Simulation summary

| Formula | Space group | Case | measured | Theory | Remark | Result |
|---|---|---|---|---|---|---|
| tetragonal MgRh4Zn8 | I4/mmm, No. 139 | - | - | r2SCAN | - | nearest neighbours (Rh–Zn) 2.53 Å; nearest neighbours (Mg–Zn) 2.66 Å |
| monoclinic Eu3Re2O10 | C2/m, No. 12 | - | - | r2SCAN | - | nearest neighbours (Re–O) 1.83 Å; nearest neighbours (Eu–O) 2.35 Å |
| Cs2AuH5 | I4mm | -2% biaxial strain in the (001) plane | - | HSE03 | - | electron effective mass 0.73 electron masses |
| trigonal NaLiPaCl6 | P-31c, No. 163 | - | - | r²SCAN+rVV10 | - | mean Bader charge (Na) 0.89 e; mean Bader charge (Li) 0.91 e; mean Bader charge (Pa) 2.51 e; mean Bader charge (Cl) -0.72 e |
| orthorhombic Sn2Sb2O4ICl | Amm2, No. 38 | - | - | r2SCAN | - | formation energy -1.22 eV per atom |
| monoclinic BaV10O17 | C2/c, No. 15 | - | - | r²SCAN+U | - | field gradient Vzz (Ba) -6.90 ×10²¹ V/m²; field gradient's asymmetry (Ba) 0.21; quadrupole coupling size (Ba) 39.4 MHz; highest NQR line (Ba) 19.8 MHz |
| tetragonal AgIn3As2Te2 | P-4m2, No. 115 | - | - | B3PW91 | - | computed smallest direct gap 0.604 eV |
| orthorhombic YSI | Pmmn, No. 59 | - | YSI (hexagonal): density 4.03 g/cm³ (X-ray density) | r²SCAN+rVV10 | - | energy above hull 0.0 meV/atom; cohesive energy 5.04 eV/atom; density 4.03 g/cm³; formation energy with spin-orbit coupling -2.071 eV/atom |
| α-Ga4GeO8 | - | interstitial H | - | r²SCAN with HSE06 band edges | - | transition level above valence band (+1/-1) 3.92 eV; transition level below conduction band (+1/-1) 0.33 eV |
| CoRhMnGe | Fm-3m, No. 225 | statistically disordered mixed crystal | - | r2SCAN | - | mean sizes of spin moments in atomic spheres (Rh) 0.31 μB; mean sizes of spin moments in atomic spheres (Co) 1.33 μB; mean sizes of spin moments in atomic spheres (Mn) 3.52 μB |
| tetragonal YSc2Ru3 | P4/mmm, No. 123 | - | - | r2SCAN | metallic, and in good metals electrons carry most of the heat | bulk over shear modulus 2.62; longitudinal sound speed 5.22 km/s; transverse sound speed 2.62 km/s; mean sound speed 2.94 km/s; Debye temperature 339 K; minimum lattice thermal conductivity 0.87 W/(m K) |
| monoclinic KRuO3 | P21/c, No. 14 | - | - | BEEF-vdW | - | magnetic moment 0.20 μB per atom |
| tetragonal Li4Mg2GaAl | P-4m2, No. 115 | species: O2 | - | r2SCAN | - | energy given off on taking up O2 11.88 eV per molecule; mass that the first step takes up as O2 18.5 % |
| Rb2YPuO4 | P2/m | - | - | r2SCAN | - | formation energy -2.81 eV per atom |
| monoclinic Bi(HSeO3)(SeO3) | Cc, No. 9 | - | - | r²SCAN and r²SCAN+rVV10 | - | static dielectric constant 13.9 |
| wurtzite GaSb | P63mc, No. 186 | - | GaSb (P63mc): band gap 0.84 eV (nanostructure, monochromated valence EELS onset) | HSE06 | - | computed smallest direct gap 0.569 eV |